crystal  space group  system  functional  result  measured
cubic Cu₃NbSe₄  P4̄3m, #215  at the lattice parameters of Cu₃NbS₄  PBE  theoretical smallest direct gap 1.698 eV  unstrained Cu3NbSe4 (P-43m): smallest direct gap = 2.45 eV (powder, optical absorption)
Na4AsH  I41/a  -  r2SCAN with independent particles and r2SCAN's gap  electronic permittivity by independent particles 5.97; spread of the onset of absorption between polarisations 0.17 eV  -
CaCo4O5  Pbcn  -  r2SCAN+U  largest atomic moment 2.46 μB; magnetisation 0.00 T; lead of parallel spins over the best other order -43 meV per magnetic atom  -
hexagonal LiBeSi  P6₃/mmc, #194  -  PBE  density 1.94 g/cm³; energy above competing phases 120 meV/atom; cohesive energy 3.31 eV/atom; states at Fermi level 0.22 per eV per atom  -
tetragonal GdHfH₄  P4/mmm, #123  -  PBEsol  energy to lift an f electron into the empty bands, in the Hubbard-I limit 7.7 eV  -
tetragonal TiSb₂  I4/mcm, #140  -  PBE  density of states within about 0.4 eV of the Fermi level 0.402 states/eV per atom  -
monoclinic Tl₂Al₄Te₉  C2/m, #12  -  r2SCAN+rVV10  density 5.82 g/cm³; energy above competing phases 14 meV/atom; cohesive energy 3.27 eV/atom  -
tetragonal Ba₂FeMoO₆  P4/mmm, #123  -  r2SCAN  energy above competing phases 34 meV/atom; states at Fermi level 0.18 per eV per atom  -
orthorhombic Fe₃PdPt₂  Cmmm, #65  -  r2SCAN+rVV10, from the Fermi surface  mean plasma frequency 6.29 eV  -
AuPd2CuSn2  P-3m1  -  PBEsol  lowest optical phonon at the zone centre (negative if imaginary) 25.71 cm⁻¹  -
cubic perovskite CsCaCl3  Pm-3m  -  r2SCAN+rVV10  volume 31.0 Å³/atom  -
hexagonal LaHSe  P6̄m2, #187  -  HSE06  theoretical band gap 2.66 eV  -
HfO2: monoclinic HfO2 with 1 Ag, 1 F and 1 H added, in charge state +2, structure 6c94d6  -  -  Ours   (PBEsol)  energy from the start -1.31 eV  -
B2 HfRu  Pm3̄m, #221  -  r2SCAN  phonon-limited resistivity at 300 K 5.5 μΩ cm  -
zinc-blende BP  -  5 GPa  PBE0  theoretical band gap 2.64 eV  BP (adamantine, F-43m) at ambient pressure: band gap = 2.0 eV (300 K)
Ta2NbCN2  P3m1  -  PBEsol  density of states within about 0.2 eV of the Fermi level 0.398 states/eV per atom; shear modulus (Hill average) 217.0 GPa; Young's modulus (Hill average) 534.8 GPa; elastic constant C11 609.1 GPa; elastic constant C12 205.0 GPa; elastic constant C13 136.6 GPa  -
CoNiSi₄  -  thin film exposing the (112̄0) face, t_film ≈ 9 Å, surface ∥ parent {110}_cubic, outermost Co → Ru  r2SCAN  theoretical band gap 0.00 eV  -
tetragonal BaLaTiO₄  P4/nmm, #129  -  r2SCAN  volume 14.6 Å³/atom  -
tetragonal Hf₂CuAl  P4/mmm, #123  at the lattice parameters of Ti₂CuAl  PET-OMat-S (machine-learned potential)  elastic constant C44 118.7 GPa; Poisson's ratio (Hill average) 0.343; longitudinal speed of sound in a polycrystal 5.009 km/s; transverse speed of sound in a polycrystal 2.449 km/s; elastic Debye temperature 330.2 K  -
cubic VFeNiZn  F4̄3m, #216  double counting: fixed, kelvin: 600  PBEsol+DMFT at 600 K with a fixed double counting  magnetic ions' share of the states at the poorer edge of the gap by DMFT, taken as 0 if there is no gap or a wide band sets it 0.0 %  -
tetragonal CePd₂As₂  I4/mmm, #139  -  r2SCAN  formation energy -0.94 eV/atom  -
orthorhombic YSn₂  Cmcm, #63  -  r2SCAN  theoretical band gap 0.00 eV  -
AgInSn2S6  C2/m  -  r2SCAN  volume 23.3 Å³/atom  -
orthorhombic VOF  Ama2, #40  -  r2SCAN+rVV10  density 4.41 g/cm³; energy above competing phases 20 meV/atom; cohesive energy 5.88 eV/atom; states at Fermi level 0.14 per eV per atom  VOF (rutile, P42/mnm): density = 4.41 g/cm³ (X-ray density, X-ray cell)